BaSrBi<sub>2</sub>O<sub>6</sub> in P2<sub>1</sub>, free carriers (electrons) by r2SCAN+SOC (remark: The undoped crystal's own electrons and holes change the coefficient by 10 μV/K or more up to 10¹⁸ per cm³ at 600 K and up to 10¹⁹ at 900 K, and the second set's often at heavier doping and lower temperature too. Those values hang on the gap, and on giving electrons and holes the same relaxation time. r2SCAN usually makes a gap too narrow. HSE06 gives these bands a gap of 1.00 eV) -> maximum PF/τ at 300 K with a Seebeck coefficient of at least 100 μV/K in magnitude 3.7 ×10¹⁰ W/(m K² s), maximum PF/τ at 600 K with a Seebeck coefficient of at least 100 μV/K in magnitude 20 ×10¹⁰ W/(m K² s)
FeNi9Zn2 in P4/mmm by r²SCAN -> elastic constant C<sub>11</sub> 259 GPa, elastic constant C<sub>12</sub> 166 GPa, elastic constant C<sub>13</sub> 167 GPa, elastic constant C<sub>33</sub> 256 GPa, elastic constant C<sub>44</sub> 131 GPa, elastic constant C<sub>66</sub> 132 GPa
TiV<sub>2</sub>O<sub>4</sub> in Fd-3m, temperature: 600 K by r2SCAN+U -> lattice thermal conductivity κ<sub>L</sub> 13 W/m-K, isotopically pure κ<sub>ph</sub> 13 W/m-K, phonon thermal conductivity for a grain size of 100 nm 8.6 W/m-K, lattice contribution to the thermal diffusivity 3.7 mm²/s, isochoric volumetric heat capacity 3.47 MJ/(m³ K), anharmonic phonon linewidth as a percentage of phonon frequency (weighted by heat capacity) 1.7
Ta3NbFe4Co4Ga4 in P-43m, at 2 GPa by PBEsol+DMFT -> long-time d-shell moment in the paramagnet (maximum over sites) 0.554 μ_B, largest instantaneous d-electron local moment 1.740 μ_B, quasiparticle mass enhancement factor m*/m<sub>b</sub> 1.814
Tl<sub>3</sub>CuMn<sub>2</sub>Cl<sub>8</sub> in P-3m1 by r2SCAN+U+rVV10 -> magnitude of the Mn spin magnetic moment with spin-orbit coupling 4.26 μ_B
La<sub>3</sub>Ni<sub>4</sub>Sn<sub>4</sub> in Immm by r²SCAN -> ΔH<sub>f</sub> -0.58 eV atom⁻¹
CaPt2Sn2 in P4/nmm by r²SCAN -> D(E<sub>F</sub>) 0.39 per eV per atom
wurtzite AlN in P63mc, Si on Al's site next to Ti on Al's site by HSE -> binding energy for (Si<sub>Al</sub>–Ti<sub>Al</sub>)<sup>2+</sup> from Si<sub>Al</sub><sup>+</sup> + Ti<sub>Al</sub><sup>+</sup> (isolated defects minus complex) -0.55 eV, binding energy for (Si<sub>Al</sub>–Ti<sub>Al</sub>)<sup>+</sup> from Si<sub>Al</sub><sup>+</sup> + Ti<sub>Al</sub><sup>0</sup> (isolated defects minus complex) 0.13 eV, binding energy for (Si<sub>Al</sub>–Ti<sub>Al</sub>)<sup>0</sup> from Si<sub>Al</sub><sup>+</sup> + Ti<sub>Al</sub><sup>-</sup> (isolated defects minus complex) 0.71 eV, binding energy for (Si<sub>Al</sub>–Ti<sub>Al</sub>)<sup>-</sup> from Si<sub>Al</sub><sup>+</sup> + Ti<sub>Al</sub><sup>-</sup> + e⁻ (isolated defects minus complex) 0.79 eV
Ag<sub>3</sub>MoCl<sub>7</sub> in Cm by HSE -> theoretical bandgap energy 1.13 eV
4H-gallium(II) selenide, under uniaxial strain of +2% in the [1-100] direction, other dimensions fixed by HSE06+D3(BJ) -> theoretical bandgap energy 1.64 eV [observed: GaSe (P63mc): band gap 3.0 eV (film, 2 layers, 77 K, scanning tunnelling spectroscopy)]
Ca5In4Ga in P4/mmm by r²SCAN (remark: metallic, and in good metals electrons carry most of the heat) -> bulk modulus divided by modulus of rigidity 1.64, longitudinal elastic wave velocity (v<sub>l</sub>) 3.98 km/s, transverse wave speed c<sub>T</sub> 2.31 km/s, mean sound velocity v<sub>m</sub> 2.57 km/s, Debye temperature θ<sub>D</sub> 253 K, κ<sub>min</sub> 0.53 W/m-K
PuOCl<sub>2</sub> in Immm by r2SCAN+rVV10 -> effective electron mass in the a direction 1.2 m_0, electron effective mass m<sub>e</sub>* along the b direction 16 m_0
CuAl<sub>5</sub>Se<sub>8</sub> in F-43m by r²SCAN -> conduction-band density-of-states effective mass 0.17 m_0, CB effective density of states at 300 K 1.8e+18 per cm³, energy difference between the first and second conduction bands 0.13 eV, m<sub>h</sub>* 1.1 m_0, valence-band density-of-states effective mass 6.5 m_0, effective density of states in the valence band at 300 K 4.2e+20 per cm³
CaZrPb<sub>2</sub>O<sub>6</sub> in P4mm by MACE-MPA-0 (machine-learned potential) (remark: doubtful: it relaxed to a cell whose proportions differ from the given one's by over 8%) -> softest optical mode frequency at q = 0 (negative if unstable) -63.76 cm-1
HgMoO4 in C2/c, +2.4% uniaxial strain along [100] by r²SCAN -> volume 13.7 Å^3/atom [observed: unstrained HgMoO4 (C2/c): volume 13.58 Å³/atom (diffraction)]
molybdenum hemicarbide in R-3m by r²SCAN -> λ<sub>ep</sub> 0.51, percentage of the electron-phonon coupling constant λ from the three lowest branches 55 %, T<sub>c</sub> 2.0 K, anisotropic superconducting transition temperature 2.1 K, superconducting transition temperature from the McMillan formula 2.3 K, critical temperature T<sub>c</sub> estimated with the Allen–Dynes equation 2.4 K [observed: Mo2C (Pbcn): electron–phonon coupling constant 0.51 (polycrystal, by McMillan's formula, inverted McMillan formula); Mo2C (phase not stated): superconducting temperature 2.78 K (possibly carbon-deficient)]
Cs2SrBr3Cl in Immm by r2SCAN+rVV10 -> electron effective mass m<sub>e</sub>* along the b direction 0.39 m_0, effective electron mass in the a direction 0.39 m_0, electron effective mass along [001] 0.43 m_0
carbon ditelluride in Cmce by SCAN+rVV10 -> theoretical bandgap energy 0.42 eV
C<sub>18</sub>H<sub>16</sub>CdN<sub>14</sub>O<sub>2</sub> in P-1 by r2SCAN+rVV10 -> elastic constant C<sub>11</sub> 25.4 GPa, elastic constant C<sub>12</sub> 16.8 GPa, elastic constant C<sub>13</sub> 14.3 GPa, elastic constant C<sub>22</sub> 63.2 GPa, elastic constant C<sub>23</sub> 44.3 GPa, elastic constant C<sub>33</sub> 50.1 GPa
Sr<sub>2</sub>Zn<sub>2</sub>O<sub>2</sub>SeS in P3m1, selenium-site nitrogen by r2SCAN with HSE06 band edges (remark: further charges may be stable) -> zero-phonon line for electron capture in charge state 0 2.13 eV, reorganization energy for electron capture by the q = 0 defect 0.99 eV, mean energy of the phonons coupled to electron capture by a center of charge 0 32 meV, lower bound on the Huang–Rhys factor S for electron capture in charge state 0 31.4, classical barrier for nonradiative electron capture in the 0 charge state 0.33 eV, peak emission energy E<sub>em</sub> for electron capture at charge 0 (if radiative) 1.14 eV
Sm<sub>3</sub>Co<sub>6</sub>Sn<sub>5</sub> in Immm by r²SCAN -> number of 5d electrons per samarium atom in filled states 2.4, occupied Sm 5d band center relative to the Fermi level -2.46 eV, number of 3d electrons per cobalt atom in filled states 7.8, occupied Co 3d band center relative to the Fermi level -2.23 eV, number of 5s electrons per tin atom in filled states 1.4, occupied Sn 5s band center relative to the Fermi level -7.89 eV
strontium metasilicate in Pna2<sub>1</sub> by r²SCAN -> EFG tensor eigenvalue V<sub>zz</sub> for Sr -4.03 ×10²¹ V/m², asymmetry parameter of the electric field gradient at Sr 0.50, Sr quadrupolar coupling magnitude 29.7 MHz, highest ν<sub>NQR</sub>(Sr) 4.86 MHz, EFG tensor eigenvalue V<sub>zz</sub> for Si 3.44 ×10²¹ V/m², asymmetry parameter of the electric field gradient at Si 0.65
cadmium(II) oxide in Fm-3m by r2SCANh (remark: without LO-TO splitting) -> highest Γ-point phonon frequency 267 cm-1 [observed: highest zone-centre phonon 262 cm⁻¹ (rocksalt, infrared measurements)]
Al2CS in P-3m1 by r2SCAN with the gap of HSE06, with independent particles -> film k at 532 nm 0.00, film refractive index at 532 nm 2.37
RbGaC<sub>9</sub>Te<sub>2</sub> in C2/m, (0 0 1) face by r2SCAN+rVV10 -> γ<sub>surf</sub> 0.13 J m⁻²
CuSe<sub>3</sub>I in R-3m by HSE -> theoretical minimum direct band gap 2.18 eV, theoretical band gap including spin-orbit coupling 1.93 eV, theoretical direct gap E<sub>g</sub>,dir with spin-orbit coupling included 2.08 eV [observed: optical gap 2.0 eV (single crystal, 298 K, approximate value, spectral reflectance)]
Ba<sub>3</sub>PtAu in Cmmm by r²SCAN -> Re ε<sub>r</sub> at 633 nm wavelength -3.7, ε<sub>2</sub> at 633 nm 7.1
Zr<sub>3</sub>Ga<sub>3</sub>Al in C2/m, (0 0 1) face, 12.6 Å thick film by HSE (remark: doubtful: it includes the strain energy of another functional's geometry) -> γ<sub>surf</sub> 1.97 J m⁻²
Ca<sub>3</sub>Si<sub>2</sub>N<sub>2</sub> in P2<sub>1</sub>/m by r²SCAN -> elastic shear modulus 41.6 GPa, elastic modulus (E) 104 GPa, Poisson's ratio 0.25, volumetric mass density 2.62 g/cm3, bulk modulus 67.5 GPa, universal anisotropy index A^U 0.33
Cs8Ga11Cl in R-3c by r²SCAN -> EFG tensor eigenvalue V<sub>zz</sub> for Cl 0.68 ×10²¹ V/m², asymmetry parameter of the electric field gradient at Cl 0.00, Cl quadrupolar coupling magnitude 1.34 MHz, highest ν<sub>NQR</sub>(Cl) 0.670 MHz
ScZrN in P-6m2 by r²SCAN -> electrical resistivity at 300 K 48.0 μΩ cm
Ag<sub>2</sub>MgSnS<sub>4</sub> in P-42m by r²SCAN (remark: without LO-TO splitting) -> highest Γ-point phonon frequency 343 cm-1